Calculated properties

crystal  space group  case  measured  theory  remark  result
alpha-Na2MgPb  -  -  -  HSE06+SOC  -  undoped Seebeck coefficient (a, 300 K) 11 μV/K; undoped Seebeck coefficient (a, 600 K) 10 μV/K; undoped Seebeck coefficient (a, 900 K) -1 μV/K; undoped Seebeck coefficient (c, 300 K) -64 μV/K; undoped Seebeck coefficient (c, 600 K) -129 μV/K; undoped Seebeck coefficient (c, 900 K) -177 μV/K
Mn2Am2O7  Fd-3m  -  -  r2SCAN+U  -  magnetisation 1.62 T; spin polarisation at Fermi level 100 %
SbP5  Cm  -  -  r2SCAN+rVV10  without LO-TO splitting  top optical phonon 457 cm⁻¹
BaTeF6  C2/m  -  -  r²SCAN  -  distance to the next valence band 2.86 eV
LaNi3Cu2  P6/mmm  -1.2% biaxial strain in the (0001) plane  -  r²SCAN  -  density of states within about 0.2 eV of the Fermi level 0.552 states/eV per atom; energy relative to the unstrained cell 3.499 meV/atom; mean in-plane stress, positive in tension -3.217 GPa
TaNb2Te6  C2/m  -  -  r2SCAN+rVV10  metallic, and in good metals electrons carry most of the heat  bulk over shear modulus 1.60; longitudinal sound speed 3.11 km/s; transverse sound speed 1.82 km/s; mean sound speed 2.02 km/s; Debye temperature 201 K; minimum lattice thermal conductivity 0.42 W/(m K)
W2IrPt  Cmmm  -  -  optB88-vdW  doubtful  mean Fermi velocity 4.546 10⁵ m/s
SnP3  R-3m  -  -  r²SCAN  -  mean Bader basin volume (Sn) 21.2 Å³; mean Bader basin volume (P) 21.3 Å³
InAlSe2  I4/mcm  -  -  HSE06  -  calculated least direct gap 0.32 eV; calculated band gap with spin-orbit coupling 0.10 eV
rhombohedral GeSb2Te4(0001)/trigonal BaMg2Bi2(0001) interface  -  -  -  r2SCAN+rVV10  -  work of separation 0.430 J/m²; shortest distance across 3.01 Å
LaSc2NS2  P-3m1  -  -  r²SCAN  without LO-TO splitting  top optical phonon 422 cm⁻¹
Ca2Ge3O8  C2/m  Ca on Ge's site, site 4h at 0 0.26 0.5  -  r2SCAN with HSE06 band edges  further charges may be stable  unpaired electrons (charge -1) 1; unpaired electrons (charge -2) 0.00
Cs2PaI8  C2/m  -  -  r2SCAN+rVV10  -  states at the Fermi level 0.20 per eV per atom
TiRhIrCu  F-43m  -  -  r²SCAN  -  absorption of a small sphere in water (400 to 700 nm) 8.4 μm²/μm³; absorption of a small sphere in water (700 to 1350 nm) 4.1 μm²/μm³
SrLa3Ni2O8  Amm2  -  -  r2SCAN+U  -  magnetisation 0.19 T
alpha-ThSi2-type LaSi2  I41/amd  -  -  r²SCAN  -  lowest optical phonon at the zone centre (negative if imaginary) 106.6 cm⁻¹
MgNiSi2  Cmcm  -  -  r²SCAN  -  states at the Fermi level per eV per atom of its element (Ni 3d) 0.30; states at the Fermi level per eV per atom of its element (Si 3p) 0.20
Sc2Pd3Ga2  C2/m  -  -  r²SCAN  -  resistivity times mean free path along worst axis 17.6 ×10⁻¹⁶ Ω m²
ZrFeP  Pnma  -  -  r²SCAN  -  largest spin moment within a sphere 2.31 μB; mean spin splitting in the top 1 eV of filled states 0.076 eV; mean spin splitting in the bottom 1 eV of empty states 0.049 eV; largest spin polarisation of a current 5 %; best other order less best altermagnet 29 meV per magnetic atom
LuY2Fe9  R-3m  -  -  PBEsol  -  energy of formation -0.08 eV per atom
CaY2F8  P4/mmm  -  -  r²SCAN  -  energy above hull 80 meV/atom; cohesive energy 5.92 eV/atom; density 3.88 g/cm³
NiTeS2  R-3m  -  -  r²SCAN  -  electrons per atom (filled shells, S 3p) 4.6; band centre from the Fermi level (filled shells, S 3p) -3.78 eV
CsSmGeSe4  P212121  -  volume = 31.04 Å³/atom (298 K, diffraction)  r2SCAN+D4  -  volume 31.5 Å³ per atom
fcc Co(111)/monoclinic In2Ge2O7(010) interface  -  -  -  r2SCAN+rVV10  -  shortest distance across 2.11 Å; interface dipole 0.32 eV